Simulation summary

DFT-r2SCAN gives Pd1 Si1 Zr1 [No. 62] a mean on-site interatomic force constant (IFC) for Zr of 177 N/m, a mean on-site interatomic force constant (IFC) for Pd of 146 N/m and a mean on-site interatomic force constant (IFC) for Si of 174 N/m.

PET-OMat-S (machine-learned potential) gives ordered Mg0.8Zn0.2Se0.4Te0.6 [No. 160] (remark: without LO-TO splitting) a highest-frequency Γ mode without LO–TO splitting of 307 cm⁻¹.

DFT-r2SCAN predicts that SrAgSi3 [I4mm] has a DOS at the Fermi level of 0.23 per eV per atom.

r2SCAN with spin–orbit coupling predicts that hole carriers in F3 Ge3 O4 P1 [No. 1] has a S (900 K, doping 1e+18 cm⁻³) of 782 μV K⁻¹, a S (900 K, doping 1e+19 cm⁻³) of 584 μV K⁻¹, a S (900 K, doping 1e+20 cm⁻³) of 386 μV K⁻¹ and a S (900 K, doping 1e+21 cm⁻³) of 193 μV K⁻¹.

DFT-r2SCAN gives TaNbC2 [R3m] a Ta 5d partial density of states at the Fermi level per eV per Ta atom of 0.095, a Nb 4d partial density of states at the Fermi level per eV per Nb atom of 0.12 and a C 2p partial density of states at the Fermi level per eV per C atom of 0.021.

PET-MAD-S 1.6 (machine-learned potential) predicts that As4 In2 Mg1 Sn1 [No. 39] has a B0 of 52 GPa.

r2SCAN+rVV10 predicts that Cl8 Pb1 Rb2 Rh1 [No. 2] has an electric field gradient Vzz at Rb of -2.26 ×10²¹ V/m², a ηQ(Rb) of 0.82, a modulus of the rubidium nuclear quadrupole coupling e²Qq/h of 7.29 MHz, a highest nuclear quadrupole resonance frequency of rubidium of 4.04 MHz, an electric field gradient Vzz at Pb of -31.4 ×10²¹ V/m² and a ηQ(Pb) of 0.92.

DFT-r2SCAN predicts that Al3 Cu2 Hf2 Ni1 Y1 [No. 38] has an Y 4d electron count per atom (filled states) of 2.3, a normalized first moment of the occupied Y 4d projected density of states about EF of -2.15 eV, a Hf 5d electron count per atom (filled states) of 3.1, a normalized first moment of the occupied Hf 5d projected density of states about EF of -2.02 eV, a Ni 3d electron count per atom (filled states) of 8.9 and a normalized first moment of the occupied Ni 3d projected density of states about EF of -2.28 eV.

r2SCAN+U gives a random solid solution of YV0.375Al0.625O3 [No. 62] an enthalpy of formation of -3.55 eV per atom.

r2SCAN+rVV10, from the Fermi surface predicts that As3 Bi9 Sb4 [No. 166] has a direction-averaged plasma frequency of 3.32 eV.

In experiments on ZnIn2S4 ((III)a layered polytype, R3m), the density is 4.38 g/cm³. r2SCAN+rVV10 predicts that hexagonal ZnIn2S4 [P-3m1] has an energy above the hull (EAH) of 83 meV/atom, a cohesive energy of 3.51 eV per atom and a calculated density of 4.34 g cm⁻³.

In experiments on BaTiS3 (P63/mmc), the volume is 22.92 Å³/atom (diffraction). AM05 gives barium titanium trisulfide (BaTiS3) [No. 99] a volume of 22.0 Å³/atom.

r2SCAN+D3(BJ) predicts that Hf3 S1 Se3 Te2 [No. 156] has a volume of 26.4 Å³/atom.

r2SCAN+U and HSE06 gives Cr1 O8 V1 Y2 [No. 22] a wavenumber ν̃ of the most intense IR line of 754 cm⁻¹, an infrared intensity IIR of the strongest IR-active phonon of 2475 km/mol, an IR intensity summed over all modes of 11860 km/mol and a maximum polar-mode LO frequency ωLO of 963 cm⁻¹.

DFT-r2SCAN gives the (11-20) facet of Al4 B6 O15 [No. 146] (terminated by O over Al and, on the other side, terminated by O over B) an average surface energy of the two slab faces of 1.46 J/m2, a position of filled surface states above the valence band edge of 1.27 eV, an onset of empty surface states below the bulk CB edge of 0.87 eV and a mean tensile surface stress averaged over in-plane directions of 1.4 N/m.

r2SCAN+U gives La2Ni2O5 [C2/c] a largest atomic magnetic moment of 1.62 μ_B, a spontaneous magnetization of 0.00 T and an energy of the lowest non-ferromagnetic order relative to the ferromagnetic state of -25 meV per magnetic atom.

DFT-r2SCAN predicts that ordered In0.3Ga0.7 [No. 12] has a Ga 4p electron count per atom (filled states) of 1.9 and a normalized first moment of the occupied Ga 4p projected density of states about EF of -3.75 eV.

r2SCAN+rVV10 predicts that As1 B1 F1 H4 N1 O4 [No. 9] has a ratio of bulk modulus to shear modulus of 1.61, a longitudinal acoustic velocity of 5.21 km s⁻¹, a transverse speed of sound of 3.04 km s⁻¹, a mean sound speed of 3.37 km s⁻¹, a TD of 478 K and a minimum phonon thermal conductivity of 1.4 W m-1 K-1.

DFT-r2SCAN predicts that Co3 Cs2 S4 [No. 72] has a u_rms(S) along a at 298 K of 0.107 Å, a b-axis RMS displacement of S at 298 K of 0.108 Å and a u_rms of S along c at 298 K of 0.113 Å.

DFT-r2SCAN gives F5 Na1 Tc1 [No. 15] an electric field gradient Vzz at Na of -0.97 ×10²¹ V/m², a ηQ(Na) of 0.58, a modulus of the sodium nuclear quadrupole coupling e²Qq/h of 2.45 MHz, a highest nuclear quadrupole resonance frequency of sodium of 1.29 MHz, an electric field gradient Vzz at Tc of 17.7 ×10²¹ V/m² and a ηQ(Tc) of 0.25.

DFT-r2SCAN gives C1 Sb3 Zr5 [No. 193] an enthalpy of formation of -0.88 eV per atom.

DFT-r2SCAN predicts that Ga1 Nd1 Pt1 [No. 62] has a Nd 5d partial density of states at the Fermi level per eV per Nd atom of 0.62, a Pt 5d partial density of states at the Fermi level per eV per Pt atom of 0.20, a Ga 4s partial density of states at the Fermi level per eV per Ga atom of 0.043 and a Ga 4p partial density of states at the Fermi level per eV per Ga atom of 0.58.

DFT-r2SCAN predicts that La1 N2 O1 Ta1 [No. 42] has a volume of 13.2 Å³/atom.

r2SCAN+rVV10 gives Rb2LiNbS4 [Fddd] a valence-band separation Ev1 − Ev2 of 0.00 eV.